{"formula": "BiPr2N", "sg": "P4/nmm", "xc": "r2SCAN + SOC", "remark": "The undoped crystal's own electrons and holes change the coefficient by 10 μV/K or more up to 10²⁰ per cm³ at 300 K, up to 10²¹ at 600 K and up to 10²¹ at 900 K, and the second set's often at heavier doping and lower temperature too. Those values, of which some even have their sign reversed, hang on the overlap, and on giving electrons and holes the same relaxation time. r2SCAN can close a real gap. In the DFT code and without spin-orbit coupling, HSE06 gives these bands no gap", "undoped conductivity over relaxation time (a, 300 K) [×10¹⁸ per Ω m s]": 27, "undoped conductivity over relaxation time (a, 600 K) [×10¹⁸ per Ω m s]": 28, "undoped conductivity over relaxation time (a, 900 K) [×10¹⁸ per Ω m s]": 33, "undoped conductivity over relaxation time (c, 300 K) [×10¹⁸ per Ω m s]": 26, "undoped conductivity over relaxation time (c, 600 K) [×10¹⁸ per Ω m s]": 30, "undoped conductivity over relaxation time (c, 900 K) [×10¹⁸ per Ω m s]": 35}
{"formula": "Zn3RhY2", "sg": "Cm", "xc": "DFT-r2SCAN", "shear modulus [GPa]": 25.6, "Young's modulus [GPa]": 69.9, "Poisson ratio": 0.37, "density [g/cm³]": 6.88, "hydrostatic bulk modulus [GPa]": 87.1, "universal anisotropy index": 1.1}
{"formula": "Ca3Si2O7", "sg": "Ima2", "case": "neutral V_Ca, site 8c at 0.17 0.5 0.52, Ca-rich", "xc": "DFT-r2SCAN", "unrelaxed formation energy [eV]": 11.12, "change of net moment [μB]": 2}
{"formula": "ZnRuNbHf", "sg": "I4/mmm", "xc": "PET-MAD-S 1.6 (machine-learned potential)", "remark": "doubtful: it relaxed to a cell whose proportions differ from the given one's by over 8%", "lowest optical phonon at the zone centre (negative if imaginary) [cm⁻¹]": 95.79}
{"formula": "Mn2InTaO6", "sg": "R3", "xc": "PBEsol+DMFT", "largest lasting moment of a d shell in the paramagnet [μB]": 4.835, "largest instantaneous moment of a d shell [μB]": 4.852}
{"formula": "RhCoSr2O5", "sg": "Cmc21", "xc": "DFT-HSE06", "sizes of the largest moments within atomic spheres (Co) [μB]": 2.80, "sizes of the largest moments within atomic spheres (O) [μB]": 0.32}
{"formula": "Fm-3m silver (100)/I-42d silver gallium sulfide (101) junction", "xc": "r2SCAN+rVV10", "shortest distance across [Å]": 2.64, "interface dipole [eV]": -0.628}
{"formula": "AgScC2O6", "sg": "C2/c", "xc": "DFT-r2SCAN", "energy above hull [meV/atom]": 34, "cohesive energy [eV/atom]": 5.78, "density [g/cm³]": 4.10}
{"formula": "WInOF2", "sg": "P4/mmm", "xc": "r2SCAN+U shifted to the HSE06 gap", "refractive index at 589 nm (across c)": 2.73, "refractive index at 589 nm (along c)": 2.89}
{"formula": "CuLi4H5", "sg": "R-3m", "xc": "DFT-r2SCAN", "energy above hull [meV/atom]": 62, "cohesive energy [eV/atom]": 2.50, "density [g/cm³]": 2.07}
{"formula": "AcLi2KAs2", "sg": "P-3m1", "xc": "DFT-HSE06", "calculated band gap [eV]": 1.57}
{"formula": "La3Mg3Pt2Au", "sg": "P-62m", "xc": "DFT-r2SCAN", "reflectance (450 nm) [%]": 44, "reflectance (550 nm) [%]": 60, "reflectance (633 nm) [%]": 63, "reflectance (650 nm) [%]": 62}
{"formula": "CdCl2-type CoCl2", "sg": "R-3m", "xc": "vdW-DF-cx", "volume [Å³ per atom]": 19.9, "experiment": "volume 21.09 Å³/atom (diffraction)"}
{"formula": "MgGeTeO6", "sg": "P-31c", "case": "at 600 K", "xc": "DFT-r2SCAN", "cubic forces at classical thermal displacements percent of harmonic": 16, "four phonon percent of heat carrying phonons scattering": 7, "tunnelling percent of conductivity": 10}
{"formula": "C12H8AgN3O3S", "sg": "P-1", "xc": "r2SCAN+rVV10", "field gradient Vzz (Ag) [×10²¹ V/m²]": -17.1, "field gradient's asymmetry (Ag)": 0.35, "field gradient Vzz (S) [×10²¹ V/m²]": 16.4, "field gradient's asymmetry (S)": 0.62, "quadrupole coupling size (S) [MHz]": 27.6, "highest NQR line (S) [MHz]": 14.7}
{"formula": "GaSc6As2", "sg": "P-62m", "xc": "DFT-r2SCAN", "mean Bader charge (Sc) [e]": 1.23, "mean Bader charge (Ga) [e]": -2.89, "mean Bader charge (As) [e]": -2.25}